- hafnium oxysulfide (space group #198), S-site F, in the growth that favours it most: r²SCAN with HSE06 band edges formation energy with Fermi level in mid gap 0.23 eV
- TlAt<sub>5</sub> (space group #8): r²SCAN+rVV10 nearest neighbours (At–At) 3.03 Å, nearest neighbours (Tl–At) 3.46 Å
- VReS3Te (space group P3m1): PBEsol+DMFT largest lasting moment of a d shell in the paramagnet 0.418 μB, largest instantaneous moment of a d shell 1.831 μB, mass enhancement of the quasiparticles 1.194
- Sr<sub>2</sub>GaO<sub>3</sub>Cl (space group #129): DFT (r2SCAN) electrons per atom (filled shells, Cl 3p) 5.7, band centre from the valence band top (filled shells, Cl 3p) -2.78 eV
- HfV<sub>2</sub>N (space group #65): DFT-PBEsol volume 12.8 Å³ per atom
- La<sub>2</sub>RhIrGe<sub>4</sub> (space group #38): DFT (r2SCAN) electrons per atom (filled shells, La 5d) 2.1, band centre from the Fermi level (filled shells, La 5d) -2.53 eV, electrons per atom (filled shells, La 4f) 0.2, band centre from the Fermi level (filled shells, La 4f) -1.76 eV, electrons per atom (filled shells, Rh 4d) 8.4, band centre from the Fermi level (filled shells, Rh 4d) -2.76 eV
- HfZr3N4 (space group R-3m): hybrid DFT (HSE06) computed band gap 0.00 eV
- CsV3Br12 (space group R3c): r²SCAN+U+rVV10 site moments (V) 1.32 μB
- HgAsO3 (space group P-31m): DFT (r2SCAN) electron mass (in the ab plane) 0.29 m_e, electron mass (along c) 0.15 m_e
- cadmium metastannate (space group #11), -2.25% uniaxial strain along [010]: WC computed smallest direct gap 0.867 eV; vs experiment: unstrained CdSnO3 (Pnma): band gap = 3.0 eV (powder)
- Ga<sub>3</sub>AlN<sub>4</sub>(10-1) surface (space group #8), GaAlN<sub>2</sub>-terminated, with Ga<sub>2</sub>N<sub>2</sub> beneath, from the bulk band edges: DFT (r2SCAN) surface ionization energy 6.00 eV
- AgFeOSe (space group P4/nmm): hybrid DFT (HSE06) computed band gap 0.49 eV
- TaNb5W2 (space group I4/mmm): DFT (r2SCAN) interband ε2 (3 eV) 20, interband ε2 (5 eV) 24
- Tl<sub>4</sub>TiSe<sub>4</sub> (space group #14): r²SCAN+rVV10 electron mass (along b) 4.0 m_e, electron mass (at 3° from the normal to the ab plane) 5.3 m_e, electron mass (at 3° from a) 8.1 m_e
- La<sub>2</sub>ZnSn (space group #225): DFT (r2SCAN) shear modulus 22.9 GPa, Young's modulus 60.1 GPa, Poisson ratio 0.31, density 6.63 g/cm³, hydrostatic bulk modulus 54.0 GPa, universal anisotropy index 1.4
- Rb2MgZn2S4 (space group C2/m): r²SCAN shifted to the HSE06 gap refractive index at 589 nm (at 3° from c) 2.12, refractive index at 589 nm (along b) 2.16, refractive index at 589 nm (nearly perpendicular to the bc plane) 2.20
- MgCuOF₂ (space group P1, No. 1): DFT (r2SCAN) largest atomic moment 0.62 μB, magnetisation 0.00 T, size of the spin polarisation at Fermi level 32 %
- Ba<sub>2</sub>Mn(AsO<sub>4</sub>)<sub>2</sub> (space group #2): r²SCAN+U largest spin moment within a sphere 4.17 μB
- Sc<sub>4</sub>ZnGaO (space group #63): DFT (r2SCAN) states at the Fermi level per eV per atom of its element (Sc 3d) 0.62, states at the Fermi level per eV per atom of its element (Zn 3d) 0.009, states at the Fermi level per eV per atom of its element (Ga 4s) 0.006, states at the Fermi level per eV per atom of its element (Ga 4p) 0.27, states at the Fermi level per eV per atom of its element (O 2p) 0.009
- ZnAlAsS (space group Pmn21): DFT (r2SCAN) shear modulus 40 GPa, Young's modulus 101 GPa
- Fr<sub>2</sub>LiLuI<sub>6</sub> (space group #225): r²SCAN+SOC valence spin splitting 0.00 meV, valence spin splitting coefficient α 0.00 eV Å, conduction spin splitting 0.00 meV, conduction spin splitting coefficient α 0.00 eV Å
- PdPtSi (space group #62): DFT (r2SCAN) mean Bader basin volume (Pd) 15.6 Å³, mean Bader basin volume (Pt) 19.0 Å³, mean Bader basin volume (Si) 8.9 Å³
- copper(I) tetrabromoaluminate (space group #112), Al-site Ti: r²SCAN+rVV10 with HSE06 band edges unpaired electrons (charge +1) 0.00, unpaired electrons (charge 0) 1, unpaired electrons (charge -1) 2
- Sr2CaPt2 (space group Immm): DFT (r2SCAN) resistivity times mean free path along worst axis 39.0 ×10⁻¹⁶ Ω m²
- Nd2O3 (space group Ia-3), (110) surface: DFT (r2SCAN) surface energy 1.15 J/m²
- Zr3Mn4Si4 (space group Immm), (011) surface: DFT (r2SCAN) surface energy 1.96 J/m²
- Ag3Zr2F14 (space group P-1): DFT (r2SCAN) rms displacement along one axis at 0 K (Ag) 0.040 Å, rms displacement along one axis at 0 K (Zr) 0.036 Å, rms displacement along one axis at 0 K (F) 0.074 Å
- BaRuSn4 (space group I4/mcm): DFT (r2SCAN) field gradient Vzz (Ba) -12.3 ×10²¹ V/m², field gradient's asymmetry (Ba) 0.00, quadrupole coupling size (Ba) 70.0 MHz, highest NQR line (Ba) 35.0 MHz, field gradient Vzz (Ru) 0.96 ×10²¹ V/m², field gradient's asymmetry (Ru) 0.00
- Si(111)/CoSi<sub>2</sub>(111) heterointerface of type B with Sn atoms occupying Si sites, 1.95×10¹⁴ per cm²: DFT (r2SCAN) (remark: an idealized interface; this method failed its lab check) electron barrier 0.43 eV, hole barrier 0.35 eV
- W<sub>2</sub>STe<sub>2</sub>Se (space group #8): r²SCAN+rVV10 hole mass (harmonic mean over directions) 1.038 m_e, highest zone-centre vibration of the computed cell 397.9 cm⁻¹, energy of mixing from W2STe3 and W2SSe3 in the P3m1 structure 11.05 meV/atom
- La6C2O3N (space group C2/m): DFT (r2SCAN) mean Bader charge (La) 1.71 e, mean Bader charge (C) -2.03 e, mean Bader charge (O) -1.46 e, mean Bader charge (N) -1.84 e
- Cu3InTiTe4 (space group P21/m), Te vacancy, site 2e at 0.53 0.25 0.53, in the growth that favours it most: r²SCAN+rVV10 with HSE06 band edges (remark: By its imaginary polar vibration the perfect crystal would distort at 0 K, and these numbers are for the undistorted form) formation energy with Fermi level in mid gap 1.52 eV